DFT results

Calculations on Ge1 Hf1 Se1 [P4/nmm] with DFT (r2SCAN) yield a net magnetic moment μ of 0.00 μB per atom. Calculations on Ga on Nb's site in GaNbO4 [C2/m] with r2SCAN with HSE06 band edges yield a transition level ε(2-/-) measured from the VBM of 2.40 eV and a transition level ε(2-/-) measured down from the CBM of 2.72 eV. With DFT (r2SCAN), we obtain for F6 Mg1 Re1 [R-3] a formation energy of -2.91 eV/atom. Calculations on Ag1 C1 Ca2 Ir1 [P4/mmm] with DFT (r2SCAN) yield a volume-normalized absorption cross section of a small nanosphere in water (400–700 nm) of 25 μm²/μm³ and a volume-normalized absorption cross section of a small nanosphere in water (700–1350 nm) of 7.1 μm²/μm³. Calculations on zinc blende cadmium selenide [F-43m] with DD-r2SCANH with spin-orbit coupling yield a computed VBM–CBM gap of 1.75 eV. Experiment gives CdSe (F-43m) a band gap of 1.7 eV (sphalerite, 300 K, direct). With hybrid DFT (HSE06), we obtain for Sn on In's site in wurtzite InP [P63mc] a transition level ε(0/+) measured from the VBM of 1.48 eV and a transition level ε(0/+) measured down from the CBM of 0.00 eV. With DFT (r2SCAN), we obtain for Cd1 La1 O1 P1 [R-3m] a computed minimum direct band gap of 1.69 eV. With r2SCAN + spin-orbit coupling, we obtain for Co1 Cr3 Na3 Se8 [R-3m] a cobalt orbital moment m_orb for S ∥ c of -0.011 μB and a local orbital moment on Co for spin quantisation along the a axis of -0.006 μB. With DFT (r2SCAN), we obtain for Rh5Ga2Si [Pbam] an incompressibility of 226 GPa. Calculations on Pd5 Sc6 Sn1 [Cmmm] with DFT (r2SCAN) yield an average volume per atom of 18.6 A^3/atom. Calculations on Sb1 Sn1 Ti1 [Fddd] with DFT (r2SCAN) yield a L* value of 78, a CIELAB red-green coordinate a* of 0.00, a b* value of 2 and a chroma C* of 2. With r2SCAN+rVV10, we obtain for CsAgCl3 [I4/mmm] a formation energy of -1.41 eV/atom. With r2SCAN + spin-orbit coupling, we obtain for holes in Ga2TiO5 [Cmcm] a S (600 K, doping 1e+18 cm⁻³) of 746 μV K⁻¹, a S (600 K, doping 1e+19 cm⁻³) of 548 μV K⁻¹, a S (600 K, doping 1e+20 cm⁻³) of 351 μV K⁻¹ and a S (600 K, doping 1e+21 cm⁻³) of 167 μV K⁻¹. With DFT (r2SCAN), we obtain for the (0 0 1) In1 O5 V2 surface [Cmcm] (terminated by half a layer of InO over O) an E_surf of 0.88 J/m². With hybrid DFT (HSE06), we obtain for the complex formed by Li on the Zn site and N on the Se site in zinc blende ZnSe [F-43m] a pair binding energy for Fermi energy at mid-gap (positive if bound) of -0.62 eV, a pair binding energy for Fermi energy at the conduction band edge (positive if bound) of -0.62 eV and a pair binding energy for neutral pair from neutral constituents (positive if bound) of 0.38 eV. Calculations on nickel selenate [Pmn2_1] with r2SCAN+U yield an electron band mass of 0.51 m_e. Calculations on holes in HgZnTe2 [P-4m2] with HSE06 + spin-orbit coupling yield a maximum PF/τ at room temperature with a Seebeck coefficient of at least 100 μV/K in magnitude of 4.6 ×10¹⁰ W/(m K² s). With r2SCAN+U, we obtain for Ca2 Fe22 O33 [P1] a shear modulus of 68.3 GPa, an E of 181 GPa, a Poisson's ratio (μ) of 0.32, a density of 4.82 g/cc, a bulk modulus of 169 GPa and a universal anisotropy index A^U of 0.10. Calculations on Y3Ru4Si4 [I4/mmm] with DFT (r2SCAN) yield a density of 6.59 g/cc, a formation energy with respect to competing phases of 4 meV per atom, a cohesive energy E_c of 6.03 eV/atom and a density of states at the Fermi level of 0.49 per eV per atom. With DFT (r2SCAN), we obtain for La6 O12 U1 [R-3] ((0001) biaxial strain, ε = +1.5%) an average volume per atom of 17.0 A^3/atom. Experiment gives unstrained La6 O12 U1 (R-3) a volume of 16.62 Å³/atom (diffraction). With r2SCAN+rVV10, we obtain for amorphous Ti57Ta23Pb12Si8 oxide (remark: a learned potential made the glass) an average Born dynamical charge of oxygen of -2.55 e, an average Born dynamical charge of lead of 3.42 e, an average Born dynamical charge of silicon of 4.13 e, an average Born dynamical charge of tantalum of 6.25 e and an average Born dynamical charge of titanium of 5.14 e. With r2SCAN+rVV10, we obtain for C22H17P [P2_1] an average volume per atom of 9.5 A^3/atom. Calculations on Mg14 Ni1 O16 Zn1 [Pmmm] with r2SCAN+U yield a magnesium phonon band centre of 349 cm^-1, a zinc phonon band centre of 188 cm^-1, a nickel phonon band centre of 232 cm^-1 and an oxygen phonon band centre of 444 cm^-1. With DFT (r2SCAN), we obtain for Al4 Au1 Ni1 Pd2 [R-3m] an unsigned quadrupole coupling constant (QCC) of Pd of 11.9 MHz and a highest Pd NQR frequency of 3.57 MHz. With DFT (r2SCAN), we obtain for Ba1 Ga6 Ir1 [P4/mmm] a density of states at the Fermi level with spin-orbit coupling of 0.36 per eV per atom. Calculations on C10H8Cl4N2Zn [P-1] with r2SCAN+rVV10 yield a C 2p orbital occupancy per atom of 2.8, an occupied C 2p band centre relative to the VBM of -4.80 eV, a Cl 3p orbital occupancy per atom of 5.4 and an occupied Cl 3p band centre relative to the VBM of -1.57 eV. Calculations on Ba3Al2SnGe [Imm2] with DFT (r2SCAN) yield a ρλ along the worst axis of 438 ×10⁻¹⁶ Ω m². Calculations on Co1 O6 Po1 Zn2 [C2/c] with r2SCAN+U yield a Co-projected spin moment magnitude from a calculation with spin-orbit coupling of 2.61 μB and a spin contribution to the total magnetic moment with SOC of 3.00 μB per formula unit. Calculations on the (0 1 0) Al1 Hf2 Nb1 surface [Cmcm] (4.9 Å thick) with TM (remark: doubtful: it includes the strain energy of another functional's geometry) yield an E_surf of 2.43 J/m². With r2SCAN with HSE06 band edges, we obtain for a largely disordered Al/amorphous Al2O3 gate stack, with 7 O/nm² at the interface (remark: a learned potential made the glass; doubtful) an E_F − E_v at the interface of 5.108 eV. Calculations on NaBr7 [P-1] with r2SCAN+rVV10 yield a valence-band density-of-states effective mass of 2.0 m_e, a VB effective density of states at room temperature of 7.2e+19 per cm³ and an energy offset between the first and second valence bands of 0.06 eV. Calculations on Ce1 Na2 Pb3 Se6 [C2/m] with r2SCAN+rVV10 yield a computed smallest same-k valence-to-conduction gap with SOC of 0.57 eV.